Computed values

Within HSEsol, jamesonite (Pb4FeSb6S14) is found to have an elastic modulus C33 of 57.0 GPa, an elastic modulus C44 of 22.5 GPa and an elastic modulus C66 of 12.2 GPa.
Within r2SCAN+rVV10, Ba4As2O (I4mm, tetragonal) is found to have a theoretical energy gap of the non-polar reference of 0.94 eV.
Within DFT-r2SCAN, Pd7Ge (Fm-3m, cubic) (remark: has imaginary modes) is found to have a most imaginary phonon frequency of -38 cm⁻¹ and a highest phonon frequency ω_max of 240 cm⁻¹.
Within DFT-r2SCAN, Ca3Pd2Ag (Cmmm) is found to have a 4d-projected electron count per Pd site in the occupied bands of 9.7, a Pd 4d-band center vs. E_F (occupied states) of -2.76 eV, a 4d-projected electron count per Ag site in the occupied bands of 9.9 and an Ag 4d-band center vs. E_F (occupied states) of -5.19 eV.
Within DFT-PBEsol, V5IrSi2 (P-4m2, tetragonal) is found to have a lowest optical phonon frequency at Γ (imaginary shown as negative) of 160.8 cm⁻¹.
Within DFT-r2SCAN, Sc4ZnGa (P21/m, monoclinic) is found to have a bare intraband plasma frequency ħω_p of 2.05 eV, a smallest principal Drude plasma energy ħω_p of 1.88 eV, a lowest plasmon energy ħω_pl of 13.76 eV, a −Re(ε)/Im(ε) at a wavelength of 633 nm of 0.07, a solar absorptance α_s (opaque) of 45 % and a daylight transmittance of a 10 nm film of 29 %.
Within DFT-r2SCAN, Sr2Cu3InSn4 (P-4m2, tetragonal) is found to have a Sr-4d N(E_F) per eV per Sr atom of 0.26, a Cu-3d N(E_F) per eV per Cu atom of 0.11, an In-5s N(E_F) per eV per In atom of 0.033, an In-5p N(E_F) per eV per In atom of 0.10, a Sn-5s N(E_F) per eV per Sn atom of 0.042 and a Sn-5p N(E_F) per eV per Sn atom of 0.40.
the LaAlxY1−xO3 (x = 0.75)–YGaxIn1−xO3 (x = 0.5) heterointerface, strained to YGa0.5In0.5O3 (001) was studied in a dielectric-dependent hybrid with spin–orbit coupling, where its barrier height for holes going from LaAl0.75Y0.25O3 to YGa0.5In0.5O3 equals 0.001 eV, its theoretical bandgap of LaAl0.75Y0.25O3 equals 6.408 eV and its theoretical bandgap of YGa0.5In0.5O3 equals 5.534 eV.
Within DFT-r2SCAN, ScMnCu4Ga2 (P4/mmm, tetragonal) is found to have a net magnetization of 0.48 μB/atom.
Ge/Zn0.5625Cd0.4375S on Zn0.5625Cd0.4375S(110) was studied in HSE06 with spin–orbit coupling, where its barrier height for holes going from Ge to Zn0.5625Cd0.4375S equals 2.14 eV, its theoretical bandgap of Ge equals 0.633 eV and its theoretical bandgap of Zn0.5625Cd0.4375S equals 2.67 eV.
Within DFT-r2SCAN, SrRuGa3 (C2/m) is found to have a L* value of 75, a CIE 1976 a* coordinate of 0.00, a CIELAB b* (+ yellow, − blue) of 0.00 and a C* value in CIELAB color space of 0.00.
Tb on Bi's site in BiPO4 (P21/m) (in the growth that favours it most) was studied in r2SCAN with HSE06 band edges (remark: further charges may be stable), where its formation energy with the Fermi level at midgap equals 0.47 eV.
Within DFT-r2SCAN, ZrPtCu4 (F-43m, cubic) is found to have a real part of the relative permittivity at 633 nm of 19 and an ε_2 at 633 nm of 15.
K4VF6 (R-3c, rhombohedral) was studied in r2SCAN+U shifted to the HSE06 gap, where its direct absorption onset at α = 1 μm⁻¹ equals 4.73 eV, its theoretical energy difference ΔE (absorption onset minus band gap) equals 1.55 eV, its direct absorption onset at α = 10 μm⁻¹ equals 8.46 eV, its α_dir(589 nm) equals 0.00 per μm and its theoretical maximum power conversion efficiency of a 0.5 μm thick solar cell from direct absorption equals 0.0 %.
Substitutional aluminum on the germanium site in Cs2GeCl6 (cesium hexachlorogermanate) (Fm-3m, cubic) was studied in r2SCAN+rVV10 with HSE06 band edges, where its (0/1−) thermodynamic transition level above the valence band edge equals 2.02 eV and its (0/1−) thermodynamic transition level below the conduction band edge equals 1.44 eV.
MgZnAl (F-43m, cubic) was studied in DFT-PBEsol, where its lowest optical phonon frequency at Γ (imaginary shown as negative) equals 221.1 cm⁻¹, its EPC constant λ equals 0.293 and its electronic mean free path ℓ at 300 K equals 19.44 nm.
A selenium vacancy in Be5Te3Se2 (I-4m2, tetragonal) was studied in r2SCAN with HSE06 band edges, where its (2+/1+) thermodynamic transition level above the valence band edge equals 1.28 eV, its (2+/1+) thermodynamic transition level below the conduction band edge equals 1.37 eV, its (1+/0) thermodynamic transition level above the valence band edge equals 1.46 eV and its (1+/0) thermodynamic transition level below the conduction band edge equals 1.20 eV.
Pb6LaO7Br (Cmcm) was studied in r2SCAN+rVV10, where its E_f equals -1.70 eV/atom.
Within DFT-PBEsol, RhZn2In (I-4m2) is found to have a bulk resistivity at room temperature of 23.7 micro-ohm cm.
Within DFT-r2SCAN, Au6Ga2Sn (C2/m) is found to have a mean atomic volume of 19.2 Å^3/atom.
Within DFT-r2SCAN, Hf3Rh4Ge2Si2 (Immm) is found to have an Im ε_inter at ħω = 3 eV of 14 and an Im ε_inter at ħω = 5 eV of 9.1.
Within DFT-HSE06, Cs3FeO3 (P21/c, monoclinic) is found to have a largest sphere-integrated Fe moment magnitude of 3.71 μ_B and a largest sphere-integrated O moment magnitude of 0.21 μ_B.
Within Stillinger-Weber (force field), Zn2Cd2STe3 (C2, monoclinic) is found to have a mean atomic volume of 28.6 Å^3/atom.
Ta4CoSi (I422, tetragonal) was studied in DFT-r2SCAN, where its E_f equals -0.43 eV/atom.
Within r2SCAN+D4, C16H10HgN4S4 (C2) is found to have a mean atomic volume of 12.4 Å^3/atom. When it is measured, the volume is 12.51 Å³/atom (105 K, diffraction).
Within an optimally tuned hybrid (PBE-based), MgIn2SiN4 (Pmn21, orthorhombic) is found to have a tuned SR EXX fraction of 22.8 % and a second central moment of the Wannier function used in the tuning procedure of 1.51 Å².
Within DFT-r2SCAN, Y5MgRh6 (Immm, orthorhombic) is found to have a bare intraband plasma frequency ħω_p of 4.19 eV, a smallest principal Drude plasma energy ħω_p of 3.75 eV, a lowest plasmon energy ħω_pl of 11.78 eV, a −Re(ε)/Im(ε) at a wavelength of 633 nm of 0.46, a solar absorptance α_s (opaque) of 40 % and a daylight transmittance of a 10 nm film of 43 %.
Ca(ClO4)2 (P-3) was studied in DFT-HSE06, where its theoretical minimum direct energy gap equals 8.06 eV.
LiNbFeSn (F-43m) was studied in optB86b-vdW, where its conduction-band effective mass equals 0.41 mₑ.
Within DFT-PBEsol, Nb2CrFe3 (10-10) (P63/mmc, hexagonal) (8.3 Å thick film) is found to have a vacuum work function of 4.28 eV.
Within WC, Ni3PdCd8 (Pm-3m) (remark: doubtful) is found to have a DOS near E_F (about ±0.4 eV) of 0.454 states/eV per atom.
Within DFT-r2SCAN, Sc5Si2S2 (Cmce, orthorhombic) is found to have a mean atomic volume of 18.1 Å^3/atom.